Calculated properties

Formula  Space group  System  Method  V/N [A^3/atom]  experiment
In2BP2As  I-4m2, tetragonal  -  PET-OMAD-S (machine-learned potential)  20.7  -
diamond-cubic Ge  Fd-3m  at 1 GPa  PET-MAD-S 1.6 (machine-learned potential)  22.6  Ge (Fd-3m) at ambient pressure: volume = 22.64 Å³/atom (298 K, diffraction)